Simulation summary

cubic Ti₃Ag in No. 223 by HISS → volume 16.6 Å³ per atom; vs expt.: Ti3Ag (P4/mmm): volume = 17.31 Å³/atom (diffraction)